First-principles data

Q: What does HSE06+BSE give for cubic ordered Zr₀.₇₅Ti₀.₂₅O₂ (P4̄3m) (biaxially strained by +1.6% in the (001) plane)?
A: The ground-state direct-exciton binding energy is 0.593 eV, the energy of the first bright exciton is 4.515 eV and the refractive index n at 589 nm with electron-hole interaction is 2.363.

Q: What does HSE06+BSE give for double perovskite Sr₂AlTaO₆ (Fm3̄m)?
A: The ground-state direct-exciton binding energy is 0.750 eV, the R(589 nm) is 13.19 % and the index of refraction at 589 nm is 2.141.

Task: estimate the HSE06+BSE result for rhombohedral ordered Sr₀.₅Ca₀.₅S (R3̄m) (biaxially strained by +3% in the (101̄0) plane).
Answer: ground-state direct-exciton binding energy 0.399 eV, energy of the first bright exciton 3.623 eV and refractive index n at 589 nm with electron-hole interaction 2.346

Task: estimate the G0W0+BSE result for monoclinic ordered Al₀.₅In₀.₅VO₄ (C2/m).
Answer: ground-state direct-exciton binding energy 1.343 eV, energy of the first bright exciton 4.627 eV and refractive index n at 589 nm with electron-hole interaction 2.009

Task: estimate the HSE06+BSE result for tetragonal Cd1 Li1 Na1 O4 Ti1 (I4̄) (biaxially strained by -1.5% in the (001) plane).
Answer: ground-state direct-exciton binding energy 0.758 eV, energy of the first bright exciton 4.462 eV and refractive index n at 589 nm with electron-hole interaction 1.988

Q: What does HSE06+BSE give for tetragonal C1 Se2 (P4₂/mnm) (at 1 gigapascals)?
A: The ground-state direct-exciton binding energy is 1.256 eV and the energy of the first bright exciton is 1.694 eV.

Q: What does HSE06+BSE give for beta-SrCN₂ (R3̄m) (strained +5.4% in shear between [112̄0] and [0001])?
A: The ground-state direct-exciton binding energy is 1.317 eV and the refractive index n at 589 nm with electron-hole interaction is 1.928.

Task: estimate the HSE06+BSE result for monoclinic La2 Na1 O5 S1 Ta1 (Pc) (remark: doubtful).
Answer: ground-state direct-exciton binding energy 0.916 eV, energy of the first bright exciton 4.049 eV and refractive index n at 589 nm with electron-hole interaction 2.161

As measured, unstrained MgWO4 (P2/c) has a refractive index of 2.167 (at 1064 nm, greatest principal value, prisms).
Task: estimate the HSE06+BSE result for wolframite-type MgWO₄ (P2/c) ([010] axis strained uniaxially by -1.5%).
Answer: ground-state direct-exciton binding energy 1.177 eV, energy of the first bright exciton 4.030 eV and refractive index n at 589 nm with electron-hole interaction 2.197

Q: What does evGW+BSE give for rhombohedral F6 Mo1 Ni1 (R3̄) ([0001] axis strained uniaxially by +1.2%)?
A: The ground-state direct-exciton binding energy is 3.237 eV and the energy of the first bright exciton is 3.917 eV.

As measured, Nb2 O7 Sr2 (Cmc21) has a refractive index of 2.16 (at 589 nm, middle principal value).
Q: What does G0W0+BSE give for monoclinic Nb2 O7 Sr2 (C2/m)?
A: The ground-state direct-exciton binding energy is 1.865 eV, the energy of the first bright exciton is 5.094 eV and the refractive index n at 589 nm with electron-hole interaction is 1.810.

Measurements on Kr (solid, Fm-3m) find an exciton binding energy of 1.5 eV (single crystal, n=1 Frenkel exciton) and a refractive index of 1.346 (at 546.1 nm, solid at the triple point).
Task: estimate the HSE06+BSE result for cubic Kr (Im3̄m).
Answer: ground-state direct-exciton binding energy 2.053 eV, energy of the first bright exciton 6.589 eV and refractive index n at 589 nm with electron-hole interaction 1.477

Task: estimate the HSE06+BSE result for HfTiGe2O8 (I-4) (+1.6% biaxial strain in the (001) plane, other dimensions held).
Answer: ground-state direct-exciton binding energy 0.799 eV, energy of the first bright exciton 3.326 eV, R(589 nm) 15.80 % and index of refraction at 589 nm 2.319

Task: estimate the HSE06+BSE result for triclinic C₄H₆N₄O₃Se₂ (P1̄) (biaxially strained by -2.4% in the (100) plane).
Answer: ground-state direct-exciton binding energy 1.591 eV, energy of the first bright exciton 3.329 eV and refractive index n at 589 nm with electron-hole interaction 1.999

Experiment gives unstrained LiNbO3 (R3c) a refractive index of 2.29 (at 633 nm, zero field).
Task: estimate the G0W0+BSE result for ferroelectric LiNbO3 (R3c) (-1.2% uniaxial strain along [0001]).
Answer: ground-state direct-exciton binding energy 0.715 eV, energy of the first bright exciton 5.084 eV and refractive index n at 589 nm with electron-hole interaction 2.301

Q: What does HSE06+BSE give for orthorhombic InVO₄ (biaxially strained by +1.5% in the (100) plane)?
A: The ground-state direct-exciton binding energy is 1.098 eV, the energy of the first bright exciton is 3.785 eV and the refractive index n at 589 nm with electron-hole interaction is 2.094.

Measurements on Bi1 F3 (phase not stated) find a refractive index of 1.74 (at 589 nm).
Task: estimate the HSE06+BSE result for hexagonal Bi1 F3 (P6₃/mmc).
Answer: ground-state direct-exciton binding energy 0.787 eV, energy of the first bright exciton 6.010 eV, energy at which optical absorption first reaches 10 per micrometre 5.779 eV, R(589 nm) 12.39 % and index of refraction at 589 nm 2.086

Q: What does HSE06+BSE give for hexagonal Cl3 P1 (P6₃)?
A: The ground-state direct-exciton binding energy is 2.302 eV, the energy of the first bright exciton is 3.177 eV and the refractive index n at 589 nm with electron-hole interaction is 1.825.

Task: estimate the HSE06+BSE result for triclinic C₁₄H₁₀N₄O₄ (P1̄).
Answer: ground-state direct-exciton binding energy 3.048 eV

Task: estimate the HSE06+BSE result for rhombohedral Cl6 Cs1 Sb1 (R3̄) (biaxially strained by -2.4% in the (0001) plane).
Answer: ground-state direct-exciton binding energy 2.034 eV and energy of the first bright exciton 2.033 eV

Task: estimate the HSE06+BSE result for rhombohedral Cl3 Cs1 (R3̄m).
Answer: ground-state direct-exciton binding energy 3.924 eV and energy of the first bright exciton 3.182 eV

Task: estimate the HSE06+BSE result for rhombohedral F2 H1 Tl1 (R3̄m) ([0001] axis strained uniaxially by +1%).
Answer: ground-state direct-exciton binding energy 1.041 eV, energy of the first bright exciton 4.518 eV and refractive index n at 589 nm with electron-hole interaction 1.817

Measurements on La2O3 (P-3m1) find a refractive index of 2.
Task: estimate the HSE06+BSE result for hexagonal La₂O₃ (remark: doubtful).
Answer: ground-state direct-exciton binding energy 0.490 eV and refractive index n at 589 nm with electron-hole interaction 2.210

Task: estimate the HSE06+BSE result for wolframite-type ScTaO4 (P2/c).
Answer: ground-state direct-exciton binding energy 0.663 eV, energy of the first bright exciton 5.310 eV and refractive index n at 589 nm with electron-hole interaction 2.260

Q: What does HSE06+BSE give for wolframite-type GaTaO₄ (biaxially strained by +2% in the (001) plane)?
A: The ground-state direct-exciton binding energy is 0.506 eV and the refractive index n at 589 nm with electron-hole interaction is 2.265.

Task: estimate the HSE06+BSE result for hexagonal Cl2 I1 Li1 (P6₃/mmc) (at 2 gigapascals).
Answer: ground-state direct-exciton binding energy 0.744 eV

Q: What does HSE06+BSE give for orthorhombic Br4 K2 Na1 Tl1 (Cmmm)?
A: The ground-state direct-exciton binding energy is 0.941 eV, the energy of the first bright exciton is 3.708 eV and the refractive index n at 589 nm with electron-hole interaction is 2.007.

Task: estimate the G0W0+BSE result for rhombohedral F3 Na3 O3 W1 (R3).
Answer: ground-state direct-exciton binding energy 3.528 eV, energy of the first bright exciton 5.799 eV and refractive index n at 589 nm with electron-hole interaction 1.594

Task: estimate the HSE06+BSE result for monoclinic C₂H₄O₂SSe (Pc) ([010] axis strained uniaxially by -2%).
Answer: ground-state direct-exciton binding energy 1.977 eV and refractive index n at 589 nm with electron-hole interaction 1.881

Experiment gives CH4N2O (P-421m) a refractive index of 1.484 (at 589 nm, in the basal plane, mineralogical optical data).
Task: estimate the HSE06+BSE result for urea (CH₄N₂O) (P4̄2₁m).
Answer: ground-state direct-exciton binding energy 2.402 eV, energy of the first bright exciton 5.435 eV and refractive index n at 589 nm with electron-hole interaction 1.657

Experimentally, O2 Si1 (quartz) at ambient pressure has a refractive index of 1.544 (white light). Experimentally, O2 Si1 (α-quartz, P3121) at ambient pressure has an exciton binding energy of 0.6 eV (single crystal, approximate, absorption edge minus first exciton peak).
Task: estimate the HSE06+BSE result for orthorhombic O2 Si1 (C222₁) (at 2 gigapascals).
Answer: ground-state direct-exciton binding energy 1.244 eV and refractive index n at 589 nm with electron-hole interaction 1.587

Task: estimate the HSE06+BSE result for Cs2RbInF6 (Fm-3m).
Answer: ground-state direct-exciton binding energy 2.043 eV, energy of the first bright exciton 6.051 eV and refractive index n at 589 nm with electron-hole interaction 1.543